crystal, symmetry, measured, functional, remark, result
CrCl2, "Pnnm, No. 58", "ordered moment = 3.68 μB (for Cr, 4.2 K)", revPBE+D3, D3 may have made this false, Cr spin moment 3.30 μ_B
CrP4, "C2/c, No. 15", -, OFR2, -, Cr spin moment 0.00 μ_B
L12 CrPt3, "Pm-3m, No. 221", "ordered moment = 2.88 μB (for Cr, polarized neutron diffraction), ordered moment = 0.27 μB (Cu3Au type, for Pt, ordered state)", optB86b-vdW, -, Cr spin moment 2.71 μ_B; Pt spin moment 0.04 μ_B
A15 Cr3Si, -, -, AM05, -, Cr spin moment 0.00 μ_B